We ran r2SCAN on RhLa₃Ca (space group Pm3̄m) and found that its atomic volume is 37.3 Å^3/atom.

When Ta₂Sc₅B₁₂ (space group P2/m) is calculated with r2SCAN, the atomic volume is 10.3 Å^3/atom.

When diamond cubic Si (space group Fd-3m) is calculated with HSE06, the atomic volume is 20.1 Å^3/atom. Experiment gives Si (Fd-3m) a volume of 20.02 Å³/atom (298 K, diffraction).

When Pt2Si (space group I4/mmm) is calculated with HSEsol, the atomic volume is 15.0 Å^3/atom. In experiments on it, the volume is 15.49 Å³/atom (diffraction).